First-principles data

## Pt8Ni2Ge (space group C2/m)
DFT (r2SCAN) results
saturation magnetization: 0.26 T
spin polarisation P(E_F): -20 %

## amorphous Hf38Zr36Ta26 oxide
r2SCAN with HSE06's shift results
remark: a learned potential made the glass
calculated optical gap E_opt from Tauc extrapolation: 4.808 eV
index of refraction at 633 nm: 2.159

## AuTe2S (space group P-1), temperature: 300 K
r2SCAN+rVV10 results
remark: metallic, and in good metals electrons carry most of the heat; the lattice part leaves out scattering by electrons, so may be too high
phononic part of the thermal conductivity: 0.96 W m-1 K-1
phonon thermal conductivity of the isotopically pure crystal: 0.96 W m-1 K-1
lattice thermal conductivity at a grain size of 100 nm: 0.83 W m-1 K-1
thermal diffusivity of the lattice: 0.64 mm²/s
isochoric heat capacity Cv: 1.50 MJ/(m³ K)
specific-heat-weighted anharmonic phonon linewidth in percent of frequency: 4.5

## (0001)-oriented Ti3La4O12 surface (space group R-3)
DFT (r2SCAN) results
surface ionization potential (IP): 5.50 eV

## orthorhombic palladium diselenide
HSE06+SOC results
S (undoped, τ ∝ 1/DOS, 300 K): -355 μV K⁻¹
S (undoped, τ ∝ 1/DOS, 600 K): -132 μV K⁻¹
S (undoped, τ ∝ 1/DOS, 900 K): -35 μV K⁻¹

## Ge3C (space group P63mc)
DFT (r2SCAN) results
ΔE_f: 0.57 eV/atom

## rock-salt ScAs (space group Fm-3m)
DFT (r2SCAN) results
mean atomic volume: 20.5 A^3/atom
observed: volume = 20.39 Å³/atom (diffraction)

## AlHg2AgS4 (space group I-42m), free carriers (electrons)
r2SCAN+SOC results
remark: The undoped crystal's own electrons and holes change the coefficient by 10 μV/K or more up to 10¹⁸ per cm³ at 900 K, and the second set's often at heavier doping and lower temperature too. Those values hang on the gap, and on giving electrons and holes the same relaxation time. r2SCAN usually makes a gap too narrow. HSE06 gives these bands a gap of 1.55 eV
(S²σ/τ)_max at room temperature: 1.5 ×10¹⁰ W/(m K² s)
(S²σ/τ)_max at T = 600 K: 4.0 ×10¹⁰ W/(m K² s)
(S²σ/τ)_max at T = 900 K: 7.3 ×10¹⁰ W/(m K² s)

## Rh3CuSr2O8 (space group Cm)
DFT (r2SCAN) results
magnetization M: 0.00 μ_B/atom

## SrSbAsO6 (space group P-31c)
DFT (LDA) results
remark: doubtful: it includes the strain energy of another functional's geometry
relative energy E_rel (reference: P312 ordering): -1.763 meV per atom

## Ba3InBi (space group C2/m)
r2SCAN+rVV10 results
wavelength of the dip in R(λ): 440 nm
dip reflectance: 38 %

## bulk 2H-tungsten diselenide, Ca interstitial migration, charge state +2
hybrid DFT (HSE06) results
remark: r2SCAN's barrier changed by -0.26 eV from the smaller supercell to the larger, so it may not be converged in the cell's size
migration energy for two-dimensional diffusion in the (0 0 1) plane: 1.46 eV

## AuEu3O6 (space group P-1)
DFT (r2SCAN) results
⟨V_Bader⟩(Eu): 15.0 Å^3
⟨V_Bader⟩(Au): 18.0 Å^3
⟨V_Bader⟩(O): 13.2 Å^3

## Ag3La (space group P63/mmc)
DFT (r2SCAN) results
reflectivity (450 nm): 52 %
reflectivity (550 nm): 58 %
reflectivity (633 nm): 70 %
reflectivity (650 nm): 71 %

## MnPaNpO6 (space group C2/c)
hybrid DFT (HSE06) results
calculated smallest valence-to-conduction band separation at the same k-point: 2.90 eV

## AgPd3S4 (space group P42/m)
DFT (r2SCAN) results
C11: 136 GPa
C12: 79.2 GPa
C13: 74.4 GPa
C33: 185 GPa
C44: 16.8 GPa
C66: 35.6 GPa

## SnCdAg2Se2S2 (space group Fmm2)
r2SCAN+rVV10 results
silver electric field gradient (V_zz): 4.64 ×10²¹ V/m²
η of the EFG at Ag: 0.37
cadmium electric field gradient (V_zz): 3.83 ×10²¹ V/m²
η of the EFG at Cd: 0.62
tin electric field gradient (V_zz): -1.10 ×10²¹ V/m²
η of the EFG at Sn: 0.06

## AgIn2SnBi (space group P3m1)
HISS results
lowest zone-center optical phonon frequency (negative if imaginary): 51.69 cm-1

## (0001)-oriented Co3V surface (space group R-3m), 8.0 Å thin film
r2SCAN+rVV10 results
remark: doubtful
electronic DOS in a window of about ±0.2 eV centered on the Fermi energy: 0.632 states/eV per atom
degree of spin polarisation around E_F: -77.88 %
maximum site-projected spin moment: 1.784 Bohr magnetons

## AgSrO2 (space group C2/m), temperature: 600 K
DFT (r2SCAN) results
3rd-order/2nd-order force ratio in percent for thermal displacements with classical statistics: 29
percent of heat-carrying phonon scattering due to four-phonon processes: 14
percentage contribution of tunneling to thermal conductivity: 11

## GdRuGe (space group Pnma)
DFT (r2SCAN) results
Drude plasma frequency: 2.82 eV
v_F,rms: 3.11 ×10⁵ m/s
interconnect figure of merit ρλ: 20.9 ×10⁻¹⁶ Ω m²
lowest plasma frequency ω_p: 1.84 eV
largest principal value of ω_p: 3.34 eV
ρλ product along the best axis: 15.0 ×10⁻¹⁶ Ω m²

## Fm-3m HgF2(110) on I-42d CuInS2(110)
r2SCAN+rVV10 results
work of separation per unit area: 1.44 J/m^2
shortest distance across the interface: 2.04 angstrom

## crystalline Zr3HfN4 on amorphous ZrO2 with 4.5 O/nm² between them
r2SCAN with HSE06 band edges results
remark: a learned potential made the glass; doubtful
p-type Schottky barrier: 3.897 eV

## Pd2Pt2Ba2As3 (space group I-4m2)
hybrid DFT (HSE06) results
calculated band-gap energy: 0.00 eV